Measured properties

GaH5C5Br3N (P21/c, Z = 4, 123 K, diffraction) by measurement -> unit cell volume 986.7 Å³, or 16.45 Å³ per atom
ZnSe (zincblende, F-43m, Z = 4, 298 K) by measurement -> unit cell volume 182.1 Å³, or 22.77 Å³ per atom
MoCo3 (κ, MgCd3 type, P63/mmc, 8 atoms per cell) by measurement -> unit cell volume 93.88 Å³, or 11.73 Å³ per atom
VC (NaCl type, Fm-3m, 8 atoms per cell, stoichiometric composition) by measurement -> unit cell volume 72.41 Å³, or 9.05 Å³ per atom
FeS (P-62c, Z = 12, diffraction) by measurement -> unit cell volume 362.3 Å³, or 15.10 Å³ per atom
UH3CO6 (P-1, Z = 2, diffraction) by measurement -> unit cell volume 258.7 Å³, or 11.76 Å³ per atom
Sr4Ni3O9 (P321, 48 atoms per cell) by measurement -> unit cell volume 604.8 Å³, or 12.60 Å³ per atom
Rb3NaBe2F8 (P-3m1, Z = 1, diffraction) by measurement -> unit cell volume 220.5 Å³, or 15.75 Å³ per atom